According to DFT (r2SCAN), LaSrB$_{12}$ (Fm$\bar{3}$m) has a volume-normalised absorption cross-section of a small spherical particle in water over 400–700 nm of 7.4 μm²/μm³ and a volume-normalised absorption cross-section of a small spherical particle in water over 700–1350 nm of 20 μm²/μm³.
At the DFT (r2SCAN) level, GaAsO$_3$ (Cm) (remark: signs depend on the cell's orientation) shows an ionic Pockels tensor component r$_{33}$^ion of 2.01 pm/V, an ionic Pockels tensor component r$_{11}$^ion of -2.19 pm/V, an ionic Pockels tensor component r$_{21}$^ion of -1.17 pm/V, an ionic Pockels tensor component r$_{62}$^ion of -1.11 pm/V, an ionic Pockels tensor component r$_{53}$^ion of -0.49 pm/V and an ionic Pockels tensor component r$_{23}$^ion of 0.69 pm/V.
At the r²SCAN with spin–orbit coupling level, Ca$_2$BrCl$_3$ (C2/m) shows an energy separation of the spin-split valence bands of 0.00 meV, a valence-band spin-splitting strength α$_v$ of 0.00 eV Å, a spin-orbit-induced spin splitting in the conduction band of 0.00 meV and a SOC-induced spin-splitting parameter α (conduction band) of 0.00 eV Å.
According to GW (G₀W₀@r²SCAN), C8H7BrO2Ru (P-1) has a calculated bandgap energy of 4.89 eV.
According to DFT (PBEsol), MnGeO$_3$ (R32) (remark: not the ground state) has an elastic stiffness constant C$_{13}$ of 119.7 GPa, an elastic stiffness constant C$_{33}$ of 284.4 GPa, an elastic stiffness constant C$_{44}$ of 63.97 GPa, a largest local magnetic moment (spin contribution) of 4.128 Bohr magnetons, a Poisson's ratio (Voigt–Reuss–Hill average) of 0.347 and a polycrystalline P-wave velocity of 6.980 km s⁻¹. Experimentally, MnGeO3 (ilmenite structure, R-3) has a longitudinal speed of sound of 6.96 km/s (polycrystal). Experimentally, MnGeO3 (orthopyroxene (enstatite type), Pbca) has an ordered moment of 4.37 μB (for Mn, 1.1 K, first Mn sublattice, neutron diffraction).
At the r²SCAN+rVV10 level, K2Na2ThSe4 (C2/m) shows an effective mass of electrons of 1.10 mₑ.
According to HSE06 with spin–orbit coupling, n-type carriers in Ga$_7$Pd$_3$ (Im$\bar{3}$m) has a Seebeck coefficient at 900 K and a carrier concentration of 1e+18 cm⁻³ of 4 μV K⁻¹, a Seebeck coefficient at 900 K and a carrier concentration of 1e+19 cm⁻³ of 4 μV K⁻¹, a Seebeck coefficient at 900 K and a carrier concentration of 1e+20 cm⁻³ of 4 μV K⁻¹ and a Seebeck coefficient at 900 K and a carrier concentration of 1e+21 cm⁻³ of 6 μV K⁻¹.
At the DFT (r2SCAN) level, InZn$_2$La$_3$ (P4/mmm) shows a free-carrier plasma energy without interband screening of 3.59 eV, a minimum Drude plasma frequency over polarization directions of 3.47 eV, a lowest plasmon frequency of 11.66 eV, a localized surface plasmon resonance quality factor −ε$_1$/ε$_2$ at 633 nm of 0.12, a solar absorptance of an opaque sample of 39 % and a daylight transmittance of a 10 nm film of 20 %.
At the DFT (r2SCAN) level, SnO$_4$Se (Ima2) shows an electronic band gap at the r2SCAN level without SOC of 2.83 eV.
According to DFT (r2SCAN), SnGaSc$_4$N (Cmcm) has a principal EFG component V$_{zz}$ at the Ga site of -1.79 ×10²¹ V/m², an asymmetry parameter of the electric field gradient at Ga of 0.00, an unsigned quadrupole coupling constant (QCC) of Ga of 7.40 MHz, a max. NQR freq. (Ga) of 3.70 MHz, a principal EFG component V$_{zz}$ at the Sn site of -4.56 ×10²¹ V/m² and an asymmetry parameter of the electric field gradient at Sn of 0.17.
At the DFT (r2SCAN) level, Zr4Nb2C3P3 (C2/c) shows a zirconium 4d density of states at the Fermi energy per eV per zirconium atom of 0.39, a niobium 4d density of states at the Fermi energy per eV per niobium atom of 0.51, a carbon 2p density of states at the Fermi energy per eV per carbon atom of 0.081 and a phosphorus 3p density of states at the Fermi energy per eV per phosphorus atom of 0.13.
At the r²SCAN+rVV10 level, Cr (110) in contact with Sn-terminated CaSnO$_3$ (010) (orthorhombic perovskite structure) (remark: the interface didn't stay intact; this method failed a lab check: a work of adhesion's change between two substrates) shows a separation work of 3.28 J m-2, a min(W$_{sep}$, 2γ_metal) of 3.28 J m-2 and a contact angle of 87 deg.
According to DFT (r2SCAN), the BiBO$_3$(1 0 0) surface (P2$_1$/c) has a surface ionization potential of 5.95 eV.
According to hybrid DFT (HSE06), As on Si's site next to Sc on Si's site in 4H-SiC (P63mc) has a total magnetic moment in charge state +1 of 1 Bohr magnetons and a total magnetic moment in charge state 0 of 0 Bohr magnetons.
At the r²SCAN+rVV10 shifted to the HSE06 gap level, C$_2$H$_6$KO$_6$P (P2$_1$/c) shows an optical absorption edge at 1 μm⁻¹ (direct transitions only) of 7.05 eV, a calculated absorption onset energy minus bandgap of 0.05 eV, an optical absorption edge at 10 μm⁻¹ (direct transitions only) of 7.09 eV, a direct contribution to the absorption coefficient at 589 nm of 0.00 per μm and a photovoltaic efficiency limit of a 0.5 μm film from direct optical transitions of 0.0 %.
According to DFT (r2SCAN), CuScAs2O7 (#5) has a ΔE$_{hull}$ of 60 meV/atom, a cohesive energy of the solid of 4.84 eV atom⁻¹ and a mass density of 4.43 g/cm3.
According to DFT (PBEsol), Zn$_2$PbCs$_2$S$_4$ (C2/m) has an enthalpy of formation of -0.91 eV atom⁻¹.
According to DFT (r2SCAN), NdLa$_2$Te$_3$ (P$\bar{6}$2m) has a B$_0$ of 55 GPa.
At the DFT (r2SCAN) level, In$_7$Te (Fm$\bar{3}$m) shows a volume-normalised absorption cross-section of a small spherical particle in water over 400–700 nm of 8.1 μm²/μm³ and a volume-normalised absorption cross-section of a small spherical particle in water over 700–1350 nm of 2.3 μm²/μm³.
According to DFT (r2SCAN), Hf$_3$Gd$_4$O$_{12}$ (P$\bar{1}$) has a V/N of 13.6 Å^3/atom.
At the HSE06 with r²SCAN's spin-orbit shift level, MoTeS/MoTe$_2$ bilayer shows a calculated band gap of MoTe$_2$ of 1.37 eV and a calculated band gap of MoTeS of 1.49 eV.
According to DFT (r2SCAN), Zn$_6$Au$_5$Sc (Immm) has a Bader partial charge averaged over Sc sites of 1.57 e, a Bader partial charge averaged over Au sites of -0.81 e and a Bader partial charge averaged over Zn sites of 0.41 e.
At the DFT (LDA) level, zinc-blende CdS (F-43m) shows an enthalpy of formation of -0.63 eV atom⁻¹. When CdS (F-43m) is measured, the formation enthalpy is -147.6 kJ/mol, or -0.7651 eV/atom (powder, 298 K, oxide melt drop solution calorimetry).
At the r²SCAN+rVV10 level, P$\bar{3}$m1 Ge$_2$Sb$_2$Te$_5$ (0001) on a R$\bar{3}$m Bi$_2$Se$_3$ (0001) substrate shows an ideal work of separation (W$_{sep}$) of 0.33 J m-2 and a shortest nearest-neighbor distance across the interface of 3.77 angstrom.